We ran DD-RSH-CAM on H in an interstitial position in perovskite YGaO<sub>3</sub> and found that its (+1/−1) level relative to the valence band maximum is 5.71 eV and its (+1/−1) level's depth below the conduction band minimum is 1.30 eV.
We ran DFT-r2SCAN on trigonal HfZr<sub>3</sub>In<sub>2</sub>C<sub>2</sub> (P3m1) and found that its Hf–C nearest-neighbor distance is 2.27 Å, its Zr–C nearest-neighbor distance is 2.30 Å, its Hf–In nearest-neighbor distance is 3.15 Å and its Zr–In nearest-neighbor distance is 3.17 Å.
When monoclinic InBr<sub>2</sub>F (C2/m) is calculated with r²SCAN+rVV10, the energy above hull (E<sub>hull</sub>) is 53 meV atom⁻¹, the cohesive energy E<sub>c</sub> is 3.19 eV per atom and the density is 4.33 g/cm³.
We ran DFT-r2SCAN on monoclinic LaSc<sub>3</sub>(BO<sub>3</sub>)<sub>4</sub> (C2/c) and found that its highest polar LO phonon frequency is 1426 cm-1.
When orthorhombic Mg<sub>4</sub>SSe<sub>2</sub>Te (C222) (uniaxially strained by +0.8% along [001]) is calculated with HSE12s, the calculated minimum direct energy gap is 3.294 eV.
When triclinic Cs<sub>2</sub>Cu<sub>2</sub>P<sub>6</sub>O<sub>18</sub>·8H<sub>2</sub>O (P-1) is calculated with DFT-r2SCAN, the cell volume per atom is 11.5 Å³ per atom. Experiment gives Cs2Cu2P6O18·8H2O (P-1) a volume of 11.66 Å³/atom (diffraction).
When monoclinic Sr<sub>2</sub>InHfO<sub>6</sub> (P2<sub>1</sub>/c) is calculated with DFT-r2SCAN, the single-axis rms displacement u<sub>rms</sub> (Sr, 0 K) is 0.043 Å, the single-axis rms displacement u<sub>rms</sub> (In, 0 K) is 0.032 Å, the single-axis rms displacement u<sub>rms</sub> (Hf, 0 K) is 0.030 Å and the single-axis rms displacement u<sub>rms</sub> (O, 0 K) is 0.063 Å.
When Ag2InGaO4 (C2/m) is calculated with r²SCANh, the formation energy from the elements is -1.31 eV per atom.
When monoclinic CsLiZrSe<sub>3</sub> (P2<sub>1</sub>/m) is calculated with DFT-HSE06, the calculated E<sub>g</sub> (direct) is 1.80 eV, the calculated electronic band gap E<sub>g</sub> with SOC included is 1.66 eV and the calculated minimum direct band gap with spin-orbit coupling is 1.68 eV.
We ran DFT-PBEsol on Sr2AuCuAs2 (P-6m2) and found that its cell volume per atom is 23.0 Å³ per atom.
We ran DFT-r2SCAN on tetragonal ThCo<sub>2</sub>Si<sub>2</sub> (I4/mmm) and found that its Fermi-level DOS including spin-orbit effects is 0.53 per eV per atom.
We ran r²SCAN+rVV10 on monoclinic LiOsCl<sub>6</sub> (C2/m) and found that its Weiss constant θ is -179 K.
We ran DFT (LDA) on Mg6HgS6Se (R3m) (remark: doubtful: it includes the strain energy of another functional's geometry) and found that its formation energy from the elements is -1.29 eV per atom.
We ran r²SCAN with HSE06 band edges on O vacancy in MgTe2O5 (Pbcn) (site 8d at 0.19 0.21 0.18) (remark: further charges may be stable) and found that its ZPL energy for electron capture by the +2 charge state is 2.24 eV, its Franck–Condon relaxation energy on electron trapping by the +2 charge state is 1.47 eV, its ⟨ħω⟩ (e⁻ capture, initial q = +2) is 27 meV, its lower bound on the Huang–Rhys factor S for electron capture in charge state +2 is 54.7, its classical energy barrier to non-radiative electron capture by the defect in charge state +2 is 0.10 eV and its PL peak position for radiative electron capture by the +2 charge state is 0.76 eV.
We ran r²SCAN with HSE06 band edges on H in an interstitial position in orthorhombic MgZn<sub>3</sub>O<sub>4</sub> (Pmn2<sub>1</sub>) (growth conditions giving the lowest defect formation energy) and found that its E<sub>f</sub>(q = 0, E<sub>F</sub> = E<sub>VBM</sub>) is 2.24 eV and its E<sub>f</sub>(q = -1, E<sub>F</sub> = E<sub>VBM</sub>) is 5.71 eV.
When monoclinic Mg<sub>16</sub>TcAs<sub>7</sub>N<sub>24</sub> (Pm) is calculated with r²SCANh, the calculated electronic band gap E<sub>g</sub> with SOC included is 1.70 eV, the density is 3.89 g/cm³ and the energy relative to the most stable decomposition products is 16 meV atom⁻¹.
When rhombohedral K<sub>3</sub>Na<sub>3</sub>CdCl<sub>8</sub> (R-3m) is calculated with r²SCAN+rVV10, the electric field gradient V<sub>zz</sub> at K is -1.65 ×10²¹ V/m², the asymmetry parameter η of the K EFG tensor is 0.01, the K quadrupolar coupling magnitude is 2.41 MHz, the highest-frequency K NQR line is 1.20 MHz, the electric field gradient V<sub>zz</sub> at Na is 0.27 ×10²¹ V/m² and the asymmetry parameter η of the Na EFG tensor is 0.22.
When Sr2Cu2Ga (C2/c) is calculated with DFT-r2SCAN, the ω<sub>p</sub> is 2.87 eV, the root mean square (RMS) electron velocity on the Fermi surface is 3.68 ×10⁵ m/s, the interconnect figure of merit ρλ is 24.2 ×10⁻¹⁶ Ω m², the minimum plasma frequency is 2.27 eV, the ω<sub>p</sub>,max is 3.70 eV and the resistivity–mean free path product along the best axis is 15.4 ×10⁻¹⁶ Ω m².
We ran r²SCAN with HSE06 band edges on a F-on-S substitution in orthorhombic ZnBe<sub>2</sub>S<sub>3</sub> (Fdd2) (16b position, fractional coordinates 0.02, 0.42, 0.62, optimal growth conditions for forming the defect) and found that its E<sub>f</sub>(q = +1, E<sub>F</sub> = E<sub>VBM</sub>) is -0.33 eV, its E<sub>f</sub>(q = 0, E<sub>F</sub> = E<sub>VBM</sub>) is 2.52 eV and its E<sub>f</sub>(q = -1, E<sub>F</sub> = E<sub>VBM</sub>) is 5.05 eV.
We ran r²SCAN with HSE06 band edges on Ti vacancy in Bi2Ti4O11 (C2/c) (site 8f at 0.15 0.26 0.02) (remark: further charges may be stable) and found that its number of unpaired electrons in the +2 charge state is 0.00, its number of unpaired electrons in the +1 charge state is 1 and its number of unpaired electrons in the -4 charge state is 0.00.
When electrons in BaTiSe3 (P63/mmc) is calculated with r²SCAN + spin-orbit coupling (remark: The undoped crystal's own electrons and holes change the coefficient by 10 μV/K or more up to 10²⁰ per cm³ at 300 K, up to 10²¹ at 600 K and up to 10²¹ at 900 K, and the second set's often at heavier doping and lower temperature too. Those values, of which some even have their sign reversed, hang on the overlap, and on giving electrons and holes the same relaxation time. r2SCAN can close a real gap. HSE06 gives these bands no gap), the Seebeck coefficient (1e+18 cm⁻³ doping, 900 K) is 13 μV/K, the Seebeck coefficient (1e+19 cm⁻³ doping, 900 K) is 13 μV/K, the Seebeck coefficient (1e+20 cm⁻³ doping, 900 K) is 8 μV/K and the Seebeck coefficient (1e+21 cm⁻³ doping, 900 K) is -17 μV/K.
We ran DFT-r2SCAN on cubic ScTaAl<sub>4</sub> (F-43m) and found that its cell volume per atom is 16.6 Å³ per atom.
When holes in Fe2P-type Pt2Ge (P-62m) is calculated with r²SCAN + spin-orbit coupling (remark: The undoped crystal's own electrons and holes change the coefficient by 10 μV/K or more up to 10²¹ per cm³ at 300 K, up to 10²¹ at 600 K and up to 10²¹ at 900 K, and the second set's often at heavier doping and lower temperature too. Those values hang on the overlap, and on giving electrons and holes the same relaxation time. HSE06 gives these bands no gap), the highest power factor normalised by the relaxation time at 300 K is 0.28 ×10¹⁰ W/(m K² s), the highest power factor normalised by the relaxation time at 600 K is 1.1 ×10¹⁰ W/(m K² s) and the highest power factor normalised by the relaxation time at 900 K is 2.2 ×10¹⁰ W/(m K² s).
We ran DFT-r2SCAN on orthorhombic Mg<sub>2</sub>SbO<sub>2</sub>(AsO<sub>4</sub>) (Cmcm) and found that its energy above hull (E<sub>hull</sub>) is 36 meV atom⁻¹, its cohesive energy E<sub>c</sub> is 4.67 eV per atom, its density is 4.37 g/cm³ and its ΔE<sub>f</sub> with SOC is -2.082 eV per atom.
We ran DFT-r2SCAN on rhombohedral CaY<sub>3</sub>Rh<sub>8</sub> (R3m) and found that its interband contribution to ε<sub>2</sub> at 3 eV is 15 and its interband contribution to ε<sub>2</sub> at 5 eV is 7.0.
We ran DFT-PBEsol on orthorhombic In<sub>3</sub>PAsSb (C222) and found that its θ<sub>D</sub>^el is 232.5 K.
When orthorhombic Rb<sub>2</sub>CoMnS<sub>4</sub> (Fddd) is calculated with r²SCAN+rVV10, the spin polarization ratio at the Fermi level is -100 %.
When triclinic C<sub>38</sub>H<sub>34</sub>N<sub>6</sub>O<sub>2</sub> (P-1) is calculated with r²SCAN+rVV10 shifted to the HSE06 gap, the calculated optical absorption onset relative to E<sub>g</sub> is 0.00 eV, the E<sub>onset</sub> (direct absorption, α = 10/μm) is 0.91 eV, the optical absorption coefficient for vertical transitions at a wavelength of 589 nm is 0.76 per μm and the photovoltaic efficiency limit of a 0.5 μm film from direct optical transitions is 14.5 %.
We ran r²SCAN with HSE06 band edges on Ge on As's site in Ga2Al2As2O9 (Pbam) and found that its ZPL energy for electron capture by the 0 charge state is 2.87 eV, its Franck–Condon relaxation energy on electron trapping by the 0 charge state is 1.40 eV, its ⟨ħω⟩ (e⁻ capture, initial q = 0) is 64 meV, its lower bound on the Huang–Rhys factor S for electron capture in charge state 0 is 22.0 and its PL peak position for radiative electron capture by the 0 charge state is 1.47 eV.
We ran DFT-r2SCAN on tetragonal Sc<sub>4</sub>Rh<sub>3</sub>Al<sub>16</sub> (P4/mmm) and found that its volume-normalised absorption cross-section of a small spherical particle in water over 400–700 nm is 14 μm²/μm³ and its volume-normalised absorption cross-section of a small spherical particle in water over 700–1350 nm is 4.3 μm²/μm³.
We ran PBEsol+DMFT on hexagonal Co<sub>2</sub>AgAl (P-6m2) and found that its largest screened d-shell local moment in the paramagnetic phase is 0.635 μB, its max. d-shell μ<sub>inst</sub> is 1.547 μB and its mass enhancement factor is 2.085.
When Zn4Cu (I4/mmm) is calculated with MACE-MPA-0 (machine-learned potential), the minimum optical phonon frequency ω<sub>min</sub> at the Γ point (imaginary modes negative) is 59.32 cm-1.